r2SCAN meta-GGA predicts that chalcopyrite silver aluminium sulfide has a lowest ω_opt(Γ) (< 0 if imaginary) of 37.02 cm^-1. HSE06 hybrid DFT gives C3H14F5N [P-1] a calculated band gap E_g of 9.8 eV. r2SCAN meta-GGA predicts that CaInSeS [R3m] has a lowest ω_opt(Γ) (< 0 if imaginary) of 73.53 cm^-1. HSE06 hybrid DFT predicts that tetragonal ordered Mg₀.₅Cd₀.₅Te [P4/mmm, no. 123] (1/1 superlattice) has a calculated band gap E_g of 0.0 eV. r2SCAN meta-GGA predicts that tetragonal RhAu₃Zn₄ [P4/mmm, no. 123] has a principal EFG component V_zz at the Rh site of 1.82 ×10²¹ V/m² and an EFG asymmetry parameter η at the Rh site of 0.00. r2SCAN meta-GGA predicts that triclinic AgBi₃O₂(PO₄)₂ [P1, no. 1] has an electron effective mass m_e* at 14° to [1−10] of 0.74 m₀, an electron effective mass m_e* at 5° to [110] of 1.1 m₀ and an out-of-plane (⊥ ab) electron effective mass m* of 8.9 m₀. r2SCAN meta-GGA predicts that monoclinic La₂CoCu [P2₁/m, no. 11] has a Cu 3d orbital occupancy per atom of 9.7 and an E_F-referenced center of mass of the occupied Cu 3d partial DOS of -3.29 eV. r2SCAN meta-GGA gives Ni3C [R-3c] a total magnetic moment per atom of 0.0 μB/atom. r2SCAN+U gives triclinic MgMn₄Si₈O₂₂ [P1, no. 1] an average volume per atom of 12 A^3/atom. SevenNet-0 (machine-learned potential) predicts that tetragonal CuHg₂InSe₄ [I-4, no. 82] ((001) biaxial strain, ε = +1%) has a lowest ω_opt(Γ) (< 0 if imaginary) of 25.53 cm^-1. r2SCAN meta-GGA gives orthorhombic LiAc₄AgO₈ [Cmmm, no. 65] an O 2p orbital occupancy per atom of 4.8 and a VBM-referenced center of mass of the occupied O 2p partial DOS of -1.43 eV. TM gives S_Se (site 5 of 5) in trigonal ZrPt₃Se₅Te₃ [P3m1, no. 156] (1 in every 15 substituted) a near-Fermi-level density of states (DOS, window half-width ≈ 0.4 eV) of 0.342 states/eV per atom. r2SCAN meta-GGA predicts that orthorhombic AgCNS ((001) biaxial strain, ε = -2%) has an average volume per atom of 20 A^3/atom. When unstrained AgCNS (Pnnm) is measured, the volume is 20.16 Å³/atom (diffraction). r2SCAN meta-GGA predicts that orthorhombic PuFeH₄ [Cmcm, no. 63] has a total magnetic moment per atom of 0.0 μB/atom. r2SCAN meta-GGA gives monoclinic Y₄Te₃SeF₄ [Cm, no. 8] a density of 5.227 g/cm3, a ⟨d_NN⟩ of 2.654 Å, a unit-cell parameter a of 19.36 Å, a lattice parameter b of 4.131 Å, a cell length c of 7.154 Å and a conventional unit-cell parameter β of 97.22 deg. r2SCAN+rVV10 predicts that Y4GeTe4 [C2/m] has a r.m.s. amplitude of vibration of tellurium parallel to the a axis at 298 K of 0.093 Å, a u_rms(Te) along b at 298 K of 0.093 Å and a 298 K rms displacement ⟨u_c²⟩^(1/2) of tellurium atoms of 0.093 Å.